Calculations on Nb3VFe4Sb4 (space group P-43m) with PET-OMAD-S (machine-learned potential) yield a shear modulus (Hill average) of 65.38 GPa, a Young's modulus (Hill average) of 174.6 GPa, a highest zone-centre vibration of the computed cell of 313.4 cm⁻¹, an energy of mixing from NbFeSb and VFeSb in the F-43m structure of 7.106 meV/atom, a Poisson's ratio (Hill average) of 0.335 and a longitudinal speed of sound in a polycrystal of 5.535 km/s. With PET-OMAD-S (machine-learned potential), we obtain for fluorite-type NiSi2 a shear modulus (Hill average) of 49.34 GPa, a Young's modulus (Hill average) of 133.9 GPa, an elastic constant C11 of 215.9 GPa, an elastic constant C12 of 125.4 GPa, an elastic constant C44 of 52.27 GPa and a highest zone-centre vibration of the computed cell of 392.8 cm⁻¹. Calculations on defect chalcopyrite HgIn2Te4 (space group I-4) with PET-OMAD-S (machine-learned potential) yield a shear modulus (Hill average) of 13.86 GPa, a Young's modulus (Hill average) of 34.60 GPa, an elastic constant C11 of 32.02 GPa, an elastic constant C12 of 14.89 GPa, an elastic constant C13 of 18.84 GPa and an elastic constant C33 of 39.75 GPa. With PET-OMAD-S (machine-learned potential), we obtain for W2CSi (space group P-6m2) a shear modulus (Hill average) of 158.5 GPa, a Young's modulus (Hill average) of 400.3 GPa, an elastic constant C11 of 429.3 GPa, an elastic constant C12 of 205.7 GPa, an elastic constant C13 of 195.7 GPa and an elastic constant C33 of 479.2 GPa. With PBEsol, we obtain for Sc2AlN3 (space group I4/mmm) (+1.5% uniaxial deformation along [001]) a shear modulus (Hill average) of 163.8 GPa, a Young's modulus (Hill average) of 390.0 GPa, an elastic constant C11 of 459.2 GPa, an elastic constant C12 of 70.25 GPa and an elastic constant C13 of 122.0 GPa. Calculations on O3-NaCoO2 (space group R-3m) with PBEsol yield a shear modulus (Hill average) of 94.13 GPa, a Young's modulus (Hill average) of 234.6 GPa, an elastic constant C11 of 337.3 GPa, an elastic constant C12 of 93.24 GPa, an elastic constant C13 of 79.20 GPa and an elastic constant C33 of 231.9 GPa. Calculations on BeCl2 (space group P3121) with PET-OMAD-S (machine-learned potential) yield a shear modulus (Hill average) of 14.31 GPa, a Young's modulus (Hill average) of 35.17 GPa, an elastic constant C11 of 31.47 GPa, an elastic constant C12 of 12.28 GPa, an elastic constant C13 of 12.84 GPa and an elastic constant C33 of 65.44 GPa. Experiment gives Ge (Fd-3m) a shear modulus of 54.6 GPa, a Young's modulus of 138 GPa, a C11 of 124 GPa (diamond, 298 K, ultrasound), a C12 of 48.2 GPa (diamond, 298 K), a C44 of 67.1 GPa (at room temperature, by ultrasonic waves, on a single crystal) and a Poisson's ratio of 0.27 (298 K). Calculations on α-Ge with PBEsol yield a shear modulus (Hill average) of 48.07 GPa, a Young's modulus (Hill average) of 116.6 GPa, an elastic constant C11 of 114.8 GPa, an elastic constant C12 of 44.01 GPa, an elastic constant C44 of 59.01 GPa and a Poisson's ratio (Hill average) of 0.213. Calculations on antifluorite Li2Se (space group Fm-3m) with PBEsol yield a shear modulus (Hill average) of 26.86 GPa, a Young's modulus (Hill average) of 64.30 GPa, an elastic constant C11 of 68.33 GPa, an elastic constant C12 of 18.88 GPa, an elastic constant C44 of 28.39 GPa and a Poisson's ratio (Hill average) of 0.197. With MACE-MPA-0+D3(BJ) (machine-learned potential), we obtain for ordered In0.5Ga0.5S0.25Se0.75 (space group P3m1) a shear modulus (Hill average) of 16.21 GPa, a Young's modulus (Hill average) of 41.02 GPa, an elastic constant C11 of 77.14 GPa, an elastic constant C12 of 29.11 GPa, an elastic constant C13 of 10.08 GPa and an elastic constant C33 of 35.62 GPa. With PBEsol, we obtain for AlB2N3 (space group I-4m2) (under biaxial strain of +0.8% in the (001) plane) a shear modulus (Hill average) of 219.7 GPa, a Young's modulus (Hill average) of 526.1 GPa, an elastic constant C11 of 639.2 GPa, an elastic constant C12 of 38.39 GPa and an elastic constant C13 of 168.8 GPa. As measured, CuZn (Pm-3m) has a shear modulus of 36.9 GPa (298 K, Hill average of single-crystal elastic constants, ultrasonic), a C11 of 129 GPa, a C12 of 109.7 GPa (298 K, adiabatic), a C44 of 82.4 GPa (single crystal) and a Poisson's ratio of 0.356 (298 K, adiabatic, Hill average of single-crystal elastic constants, ultrasonic). As measured, CuZn (bcc) has a Young's modulus of 98.067 GPa (polycrystal). With MACE-MPA-0 (machine-learned potential), we obtain for β-brass (CuZn) (space group Pm-3m) a shear modulus (Hill average) of 33.88 GPa, a Young's modulus (Hill average) of 92.33 GPa, an elastic constant C11 of 120.7 GPa, an elastic constant C12 of 107.4 GPa, an elastic constant C44 of 83.71 GPa and a Poisson's ratio (Hill average) of 0.362. With PBEsol, we obtain for LiZnP (space group F-43m) a shear modulus (Hill average) of 55.10 GPa, a Young's modulus (Hill average) of 131.1 GPa, an elastic constant C11 of 135.2 GPa, an elastic constant C12 of 38.17 GPa, an elastic constant C44 of 60.00 GPa and a Poisson's ratio (Hill average) of 0.190. Calculations on Y3LuNi4Sb4 (space group P-43m) with PET-OMAD-S (machine-learned potential) yield a shear modulus (Hill average) of 55.96 GPa, a Young's modulus (Hill average) of 140.9 GPa, a highest zone-centre vibration of the computed cell of 210.1 cm⁻¹, an energy of mixing from LuNiSb and YNiSb in the F-43m structure of 3.105 meV/atom, a Poisson's ratio (Hill average) of 0.259 and a longitudinal speed of sound in a polycrystal of 4.666 km/s. Calculations on NbTiN2 (space group P4/nmm) with PET-MAD-S 1.6 (machine-learned potential) yield a shear modulus (Hill average) of 123.3 GPa, a Young's modulus (Hill average) of 322.2 GPa, an elastic constant C11 of 435.0 GPa, an elastic constant C12 of 263.9 GPa, an elastic constant C13 of 147.3 GPa and an elastic constant C33 of 520.9 GPa. With PET-OMat-S (machine-learned potential), we obtain for HfTaNb2N4 (space group P4mm) a shear modulus (Hill average) of 107.7 GPa, a Young's modulus (Hill average) of 287.2 GPa, an elastic constant C11 of 471.3 GPa, an elastic constant C12 of 283.7 GPa, an elastic constant C13 of 160.2 GPa and an elastic constant C33 of 455.7 GPa. With PET-OMAD-S (machine-learned potential), we obtain for PdAuGaSb (space group P3m1) a shear modulus (Hill average) of 23.47 GPa, a Young's modulus (Hill average) of 65.59 GPa, an elastic constant C11 of 123.1 GPa, an elastic constant C12 of 94.79 GPa, an elastic constant C13 of 90.02 GPa and an elastic constant C33 of 171.2 GPa. With LDA, we obtain for rock-salt SrTe (space group Fm-3m) a shear modulus (Hill average) of 23.50 GPa, a Young's modulus (Hill average) of 58.75 GPa, an elastic constant C11 of 96.35 GPa, an elastic constant C12 of 10.56 GPa, an elastic constant C44 of 15.34 GPa and a Poisson's ratio (Hill average) of 0.250. With PET-OMAD-S (machine-learned potential), we obtain for 3R-LaCuO2 a shear modulus (Hill average) of 17.08 GPa, a Young's modulus (Hill average) of 48.82 GPa, an elastic constant C11 of 147.2 GPa, an elastic constant C12 of 108.1 GPa, an elastic constant C13 of 83.85 GPa and an elastic constant C33 of 190.6 GPa. Calculations on InBP2 (space group P-4m2) with PET-OMAD-S (machine-learned potential) yield a shear modulus (Hill average) of 55.16 GPa, a Young's modulus (Hill average) of 139.9 GPa, an elastic constant C11 of 170.8 GPa, an elastic constant C12 of 56.06 GPa, an elastic constant C13 of 65.05 GPa and an elastic constant C33 of 192.3 GPa. In experiments on BAs (F-43m), the shear modulus is 128 GPa (zincblende, single crystal, averaged) and the Young's modulus is 388 GPa (cubic, single crystal). With LDA, we obtain for cubic BAs a shear modulus (Hill average) of 135.4 GPa and a Young's modulus (Hill average) of 309.0 GPa. With PET-OMAD-S (machine-learned potential), we obtain for K2PdC2 (space group P-3m1) a shear modulus (Hill average) of 15.62 GPa, a Young's modulus (Hill average) of 41.00 GPa, an elastic constant C11 of 36.94 GPa, an elastic constant C12 of 17.61 GPa, an elastic constant C13 of 10.61 GPa and an elastic constant C33 of 267.0 GPa. Calculations on chalcopyrite LiAlTe2 with PBEsol yield a shear modulus (Hill average) of 12.30 GPa, a Young's modulus (Hill average) of 32.45 GPa, an elastic constant C11 of 41.37 GPa, an elastic constant C12 of 20.25 GPa and an elastic constant C13 of 26.37 GPa. Calculations on LaCdGe (space group P63mc) with PET-OMAD-S (machine-learned potential) yield a shear modulus (Hill average) of 36.95 GPa, a Young's modulus (Hill average) of 92.75 GPa, an elastic constant C11 of 133.1 GPa, an elastic constant C12 of 57.55 GPa, an elastic constant C13 of 40.08 GPa and an elastic constant C33 of 67.62 GPa. Calculations on CuAu-ordered GaSb0.5As0.5 with PET-OMAD-S (machine-learned potential) yield a shear modulus (Hill average) of 32.72 GPa, a Young's modulus (Hill average) of 81.54 GPa, a highest zone-centre vibration of the computed cell of 236.8 cm⁻¹, an energy of mixing from GaSb and GaAs in the F-43m structure of 23.11 meV/atom, a Poisson's ratio (Hill average) of 0.246 and a longitudinal speed of sound in a polycrystal of 4.216 km/s. Calculations on Ga2AsN (space group P-4m2) with PET-OMAD-S (machine-learned potential) yield a shear modulus (Hill average) of 60.50 GPa, a Young's modulus (Hill average) of 152.0 GPa, an elastic constant C11 of 211.4 GPa, an elastic constant C12 of 35.08 GPa, an elastic constant C13 of 66.14 GPa and an elastic constant C33 of 176.3 GPa. With PBEsol, we obtain for ordered Cs0.5K0.5Cl (space group P4/mmm) a shear modulus (Hill average) of 7.65 GPa, a Young's modulus (Hill average) of 19.80 GPa, a highest zone-centre vibration of the computed cell of 144.9 cm⁻¹, an energy of mixing from KCl and CsCl in the Fm-3m structure of 37.55 meV/atom, a Poisson's ratio (Hill average) of 0.294 and a longitudinal speed of sound in a polycrystal of 3.088 km/s. With PET-OMAD-S (machine-learned potential), we obtain for Ge5C3 (space group P-43m) a shear modulus (Hill average) of 87.83 GPa, a Young's modulus (Hill average) of 215.7 GPa, a highest zone-centre vibration of the computed cell of 626.3 cm⁻¹, an energy of mixing from Ge and C in the Fd-3m structure of 565.0 meV/atom, a Poisson's ratio (Hill average) of 0.228 and a Vickers hardness (empirical estimate) of 13.26 GPa. Calculations on cubic HgF2 with LDA yield a shear modulus (Hill average) of 18.93 GPa, a Young's modulus (Hill average) of 53.94 GPa, an elastic constant C11 of 171.2 GPa, an elastic constant C12 of 94.00 GPa and an elastic constant C44 of 11.23 GPa. With PBEsol, we obtain for CdPbSnSe3 (space group P3m1) a shear modulus (Hill average) of 24.12 GPa, a Young's modulus (Hill average) of 63.80 GPa, an elastic constant C11 of 91.70 GPa, an elastic constant C12 of 43.25 GPa, an elastic constant C13 of 47.39 GPa and an elastic constant C33 of 80.54 GPa. As measured, K0.5Rb0.5Cl (alloy, rock salt, Fm-3m) has a shear modulus of 8.34 GPa (300 K, Hill average from single-crystal constants, resonance), a Poisson's ratio of 0.288 (300 K, Hill average from single-crystal constants, resonance) and a longitudinal speed of sound of 3.393 km/s (300 K, Hill average from single-crystal constants, resonance). With PBE, we obtain for RbKCl2 (space group P4/mmm) a shear modulus (Hill average) of 8.40 GPa, a Young's modulus (Hill average) of 21.34 GPa, a highest zone-centre vibration of the computed cell of 135.1 cm⁻¹, an energy of mixing from KCl and RbCl in the Fm-3m structure of 8.376 meV/atom, a Poisson's ratio (Hill average) of 0.270 and a longitudinal speed of sound in a polycrystal of 3.391 km/s. With PET-OMAD-S (machine-learned potential), we obtain for ZrNb3C4 (space group Pm-3m) a shear modulus (Hill average) of 150.4 GPa, a Young's modulus (Hill average) of 378.4 GPa, a highest zone-centre vibration of the computed cell of 640.1 cm⁻¹, an energy of mixing from ZrC and NbC in the Fm-3m structure of -16.43 meV/atom, a Poisson's ratio (Hill average) of 0.258 and a longitudinal speed of sound in a polycrystal of 7.782 km/s.